| crystal | symmetry | system | observed | functional | remark | result |
|---|---|---|---|---|---|---|
| Ru₂Sb₂O₇ | Fd3̄m, #227 | - | - | r2SCAN | - | elastic constant (C11) 342 GPa; elastic constant (C12) 99.7 GPa; elastic constant (C44) 115 GPa |
| HfTiMnCo | P4mm, #99 | - | - | r2SCAN | - | bulk modulus 168 GPa |
| Al₂CS | P4̄m2, #115 | S monovacancy (V_S) | - | r²SCAN with HSE06 band edges | further charges may be stable | transition level above valence band (+2/+1) 0.85 eV; transition level below conduction band (+2/+1) 0.34 eV |
| YAgOSe | R-3m | - | - | evGW0@r²SCAN | - | computed smallest direct gap 1.695 eV |
| Ba₂HfSnO₆ | Fm3̄m, #225 | - | - | r2SCAN | - | electron Frohlich coupling 1.79; electron polaron binding 116 meV; electron polaron mass 0.53 m_e; hole Frohlich coupling 3.93; hole polaron binding 263 meV; hole polaron mass 5.1 m_e |
| La₆AsP₂Sb₃ | C2/m, #12 | - | - | HSE06 | - | energy of formation -1.64 eV per atom |
| Ba₄PbO₆ | R3̄c, #167 | - | - | r2SCAN | - | shear modulus 36 GPa; Young's modulus 94 GPa |
| SrHf₄(AsO₄)₆ | R3̄, #148 | (011̄2) slab, As-terminated, with O beneath, from the bulk band edges | - | HSE06 | - | surface ionization energy 8.93 eV |
| Ta₂Cr₃Co | R3̄m, #166 | - | - | r2SCAN | - | unscreened plasma energy of free electrons 4.02 eV; least unscreened plasma energy over polarisations 3.89 eV; lowest plasmon 10.10 eV; sunlight absorbed by an opaque piece 38 %; daylight through a 10 nm film 12 %; width of hyperbolic range 0.00 eV |
| Sr₂Pt₄NiGe₃ | P4̄m2, #115 | neutral native Sr interstitial (Srᵢ), 30-atom cell, from the pure elements | - | HSE06 | doubtful: it includes the strain energy of another functional's geometry | defect formation energy 1.13 eV |
| NbO2F | Cc | - | - | r2SCAN | - | electronic permittivity 4.26; ionic permittivity 45.6; refractive index 2.06; birefringence 0.341; reflectance below the gap 0.120; electronic polarisability 7.36 Å³ per formula unit |
| Bi₂TiO₅ | Cmc2₁, #36 | - | - | HSE06 | - | computed band gap 3.89 eV |
| W3MoTe6Se2 | P-6m2 | - | - | r²SCAN+rVV10 | - | energy of formation -0.25 eV per atom |
| Ca2PtRhSi2 | P-4m2 | 1 + 1 superlattice | - | PET-OMat-S (machine-learned potential) | - | volume 20.1 Å³ per atom |
| K₆Si₂O₇ | P2₁/c, #14 | electron carriers | - | HSE06 with spin–orbit coupling | - | Seebeck coefficient at 900 K (doping 1e+18 per cm³) -543 μV/K; Seebeck coefficient at 900 K (doping 1e+19 per cm³) -346 μV/K; Seebeck coefficient at 900 K (doping 1e+20 per cm³) -163 μV/K |
| HgC₄N₂H₄Br₂ | C2/m, #12 | electron carriers | - | r²SCAN with spin–orbit coupling | - | highest power factor over relaxation time (300 K) 5.1 ×10¹⁰ W/(m K² s); highest power factor over relaxation time (600 K) 10 ×10¹⁰ W/(m K² s); highest power factor over relaxation time (900 K) 12 ×10¹⁰ W/(m K² s) |
| HfRuPdGa | I4̄m2, #119 | - | - | r2SCAN | - | computed band gap with spin-orbit coupling 0.00 eV |
| SnGe₃O₈ | Immm, #71 | (121) slab | - | r2SCAN | - | surface energy 1.27 J/m² |
| Zr₅Au₃S | P6₃/mcm, #193 | - | - | r2SCAN | - | magnetisation 0.050 T; spin polarisation at Fermi level -12 % |
| LaCmV₂O₈ | I4̄m2, #119 | - | - | HSE06 | - | computed least direct gap 4.23 eV; computed band gap with spin-orbit coupling 3.58 eV |
| MgMnGa₄Se₈ | C2, #5 | at 300 K | - | r²SCAN+rVV10 | - | lattice thermal conductivity (a) 5.2 W/(m K); lattice thermal conductivity (b) 7.7 W/(m K); lattice thermal conductivity (c) 4.9 W/(m K) |
| Mn₃NiAs₄ | P2/m, #10 | - | - | r2SCAN | - | states at the Fermi level 0.59 per eV per atom |
| beta-selenium tetrachloride | - | - | volume 27.18 Å³/atom (diffraction) | rVV10 | - | volume 26.4 Å³ per atom |
| Pb3In2Cl8 | C2/m | - | - | r²SCAN+rVV10 | - | hole mass (at 16° from [101]) 0.48 m_e; hole mass (at 20° from [10−1]) 0.87 m_e; hole mass (along b) 2.1 m_e |